First-principles data

| Compound | Symmetry | Theory | Result | expt. |
|---|---|---|---|---|
| La2Ni3CuP4 | P-4m2 | a learned potential, quasi-harmonic to first order, at constant pressure, on a structure that the potential relaxed and DFT didn't | heat capacity at constant pressure at 300 K by a learned potential 234 J/(mol K) | - |
| LiLaB₂O₅ | C222₁ | PBEsol, quasi-harmonic to first order, at constant pressure | heat capacity at constant pressure at 300 K by PBEsol 144.9 J/(mol K) | - |
| NdZnSbO | P4/nmm | PBEsol, harmonic | vibrational entropy at 298 K by PBEsol 140.8 J/(mol K); lowest phonon among the waves that double the cell (negative if imaginary) by PBEsol 16 cm⁻¹; highest phonon at Γ without the LO shift by PBEsol 442 cm⁻¹; mean phonon frequency by PBEsol 183 cm⁻¹; zero-point energy by PBEsol 34.0 meV per atom; ratio of the lowest phonon gap's upper edge to its lower (1 if there is no gap) by PBEsol 1.43 | - |
| BaCd₂P₂ | P3̄m1 | PBEsol | entropy at 298.15 K 187.50 J/(mol K) | - |
| K₂PdC₂ | P3̄m1 | PBEsol | entropy at 298.15 K 165.15 J/(mol K) | - |
| zinc-blende InSb | F4̄3m | PET-OMAD-S (machine-learned potential) | mean linear thermal expansion coefficient at 300 K 0.135 10⁻⁶/K; mean Grüneisen parameter at 300 K 0.016; heat capacity at constant pressure at 300 K 48.34 J/(mol K); entropy at 298.15 K 87.68 J/(mol K) | linear thermal expansion coefficient 5.37 10⁻⁶/K (295 K), Grüneisen parameter 0.5 (298 K), heat capacity 49 J/(mol K) (273 K), standard entropy 86.2 J/(mol K) (298.15 K) |
| ordered Cs₀.₅Rb₀.₅F | Fd3̄m | PET-OMAD, quasi-harmonic to first order, at constant pressure (on a structure that the potential relaxed and DFT didn't) | heat capacity at constant pressure at 300 K by a learned potential 52.0 J/(mol K) | - |
| Nb5GaSb2 | I4/mcm | a learned potential, quasi-harmonic to first order, at constant pressure, on a structure that the potential relaxed and DFT didn't | heat capacity at constant pressure at 300 K by a learned potential 190.4 J/(mol K) | - |
| Ti₃Ta₂Mo₂Zn | P4/mmm | PET-MAD, harmonic, at constant volume, on a structure that the potential relaxed and DFT didn't | harmonic heat capacity at 298 K by a learned potential 188.0 J/(mol K) | - |
| GaBNP | P3m1 | PET-OMAD-S (machine-learned potential) | entropy at 298.15 K 57.08 J/(mol K) | - |
| ordered InSb₀.₂₅As₀.₇₅ | P4̄3m | PBEsol | mean linear thermal expansion coefficient at 300 K 5.295 10⁻⁶/K; mean Grüneisen parameter at 300 K 0.615; heat capacity at constant pressure at 300 K 47.96 J/(mol K); entropy at 298.15 K 81.28 J/(mol K) | - |
| MgCuSn | F-43m | PET-MAD, by thermodynamic integration | melting point by a universal potential 901 K; heat of fusion by a universal potential 58.8 kJ/mol; change of volume on melting by a universal potential 2.8 % | - |